Calculated properties

Li3Mn4O8 (C2/m) by HSE06 -> calculated band gap Eg 2.64 eV
LaKSeTe (R3m) by DSH -> calculated band gap Eg 2.95 eV
MnIr3O8 (R-3m), -1% uniaxial strain along [11-20] by LDA -> calculated band gap Eg 0.00 eV
Hg2AsI2 (P-1), on the lattice of Hg2SbI2 by r2SCAN+D3(BJ) -> calculated band gap Eg 2.08 eV
Cs2SnCl4I2 (I4/mmm) by HSE06 -> calculated band gap Eg 2.58 eV
BeHgS2 (R3m) by r2SCAN -> calculated band gap Eg 1.21 eV
AuCrS2 (R-3m), +2% biaxial strain in the (10-10) plane, other dimensions held by r2SCAN50 -> calculated band gap Eg 4.52 eV
C14H11Br2Cu2N5 (P-1) by HSE06 -> calculated band gap Eg 1.55 eV
ordered CsCaP0.5As0.5 (P4mm) by HSE06 -> calculated band gap Eg 2.37 eV
cubic Hf3N4 (I-43d) by PBE+D3 -> calculated band gap Eg 1.07 eV; vs observed: band gap = 1.8 eV (at an unstated temperature, by x-ray absorption and emission)
GeS2 (I41) by HSE06 -> calculated band gap Eg 3.84 eV; vs observed: GeS2 (amorphous): optical gap = 3.2 eV (298 K, approximate)
Fe2PdB2 (P4/mbm) by PBEsol -> calculated band gap Eg 0.00 eV